DFT results

Crystal  Symmetry  Case  Functional  Remark  Highest zone-center phonon [cm⁻¹]  experimental value
AgAuSn₄  P2/m  -  PET-OMAD-S (machine-learned potential)  without LO-TO splitting  141  -
CuKS  P6₃/mmc  -  DFT-PBEsol  without LO-TO splitting  261  -
La₄N₂O₃  C2/m  -  DFT-PBEsol  without LO-TO splitting  569  -
Ge₂MoSi₂Ti  Amm2  -  DFT-PBEsol  without LO-TO splitting  339  -
magnesium hafnate  Cmcm  -  DFT-PBEsol  without LO-TO splitting  689  -
As₂BaPd  Cmcm  at the lattice parameters of BaPdSb₂  DFT-PBEsol  without LO-TO splitting  158  -
monoclinic cupric oxide  -  -  vdW-DF3-opt2  without LO-TO splitting  528  highest zone-centre phonon 633.5 cm⁻¹ (monoclinic tenorite, powder, in situ Raman)
barium metatantalate  Pbam  -  hybrid DFT (HSE06)  without LO-TO splitting  854  -
KMgCuS2  P2/c  at 3 GPa  PET-OMat-S+D3(BJ) (machine-learned potential)  without LO-TO splitting  432  -
Ga2Al2PSb2As  C2  -  DFT (r2SCAN)  without LO-TO splitting  403  -
Co₇Ti  Fm-3m  -  DFT-PBEsol  without LO-TO splitting  298  -
Ge₃Si₅  R3m  -1.6% uniaxial strain parallel to [0001]  PET-OMAD-S (machine-learned potential)  without LO-TO splitting  486  -
BCCo₂In₂Ni₄  I4/mmm  at the lattice parameters of Ir₂Ni₄In₂BC  DFT-PBEsol  without LO-TO splitting  644  -
B₆Ba₇O₁₈Zr  R-3  -  DFT (r2SCAN)  without LO-TO splitting  1320  -
MnCoF6  R-3  -  PET-OMat-S (machine-learned potential)  not the ground state; without LO-TO splitting  561  -
Al₄GaN₅  Immm  under 3 GPa  DFT (r2SCAN)  without LO-TO splitting  812  -
IrMnNbRu  F-43m  -  hybrid DFT (HSE06)  without LO-TO splitting  248  -
BaS₄Sr₃  P4/mmm  -  DFT-PBEsol  without LO-TO splitting  252  -
Ca₂O₆TaZr  Fm-3m  -  DFT-PBEsol  without LO-TO splitting  860  -
chalcopyrite BeSiN2  I-42d  -  SOGGA  without LO-TO splitting  887  -
AlAuB₂V₄  P-6m2  -  MACE-MPA-0 (machine-learned potential)  without LO-TO splitting  475  -
Ga₇NSb₆  I-4m2  -  PET-OMAD-S (machine-learned potential)  without LO-TO splitting  336  -
nickel monoboride  Cmcm  -  MACE-MPA-0 (machine-learned potential)  without LO-TO splitting  694  -
Li2ScGaTe4  I-4  -  r2SCAN+D3(BJ)-ATM  without LO-TO splitting  313  -
NSbSr₂Zn  P2₁/m  -  r2SCAN+rVV10  without LO-TO splitting  617  -
CrNb₄S₈  P6₃/mmc  -  DFT (r2SCAN)  without LO-TO splitting  408  -
AgMo₃O₁₄P₂  P2₁/m  -  r2SCAN+U  without LO-TO splitting  1160  -
CuGdLaO₆Ti  P2₁  -  hybrid DFT (HSE06)  without LO-TO splitting  767  -
Ti3MoC4  R-3m  -  DFT-PBEsol  without LO-TO splitting  730  -
Cr₄F₁₂Fe  Immm  -  r2SCAN+U  has imaginary modes; without LO-TO splitting  549  -
BiCu3S3  P212121  -  vdW-DF-cx  it relaxed far from the starting structure; without LO-TO splitting  353  BiCu3S3 (P212121): highest zone-centre phonon 331 cm⁻¹ (film, Raman)
L12 CoNi₃  Pm-3m  -  MEAM (force field)  without LO-TO splitting  317  -